1. brannerite-type O6V2Zn: GLLB-SC computed Eg^dir 3.622 eV; vs observed: smallest direct gap = 2.6 eV (powder, diffuse reflectance)
2. H2CdO2 (P-3m1), -1% biaxial strain in the (0001) plane: PBE+D3(BJ) computed Eg^dir 2.152 eV
3. lithium zirconium nitride (Li2ZrN2) (#164): HSE06@PBE computed Eg^dir 3.707 eV
4. GeIn2O7Si (#8), +1.5% equibiaxial strain in (100), other strain components zero: HSE06@PBE computed Eg^dir 3.678 eV
5. zinc-blende GaP (F-43m), at 1 GPa: DFT-PBEsol computed Eg^dir 1.913 eV; vs observed: GaP (F-43m) at ambient pressure: smallest direct gap = 2.88 eV (0 K, optical absorption)
6. gallium aluminum arsenide (GaAl2As3) (#119): HSE06@PBE computed Eg^dir 2.007 eV
7. scandium gallium aluminum nitride (ScGaAlN3) (#44), (010)-oriented surface, 4.4 Å thick: DFT-HSE06 computed Eg^dir 2.987 eV
8. ordered ZnS0.5Se0.5 (#115): GW (G0W0 from PBE) computed Eg^dir 2.650 eV
9. gallium arsenide (GaAs), (001) plane strained biaxially by -3%: GW (G0W0 from PBE) computed Eg^dir 1.490 eV; vs observed: unstrained GaAs (zincblende, F-43m): band gap = 1.4 eV
10. barium telluride (BaTe) (#225), in the PbTe lattice: DFT-PBEsol computed Eg^dir 1.001 eV
11. 2H-Te2W, ε_[1-100] = +0.75%, uniaxial: DFT-PBEsol computed Eg^dir 0.870 eV
12. CuAu-ordered Ga0.5Al0.5N (#115), +2.4% equibiaxial strain in (001), other strain components zero: DFT-HSE06 computed Eg^dir 3.808 eV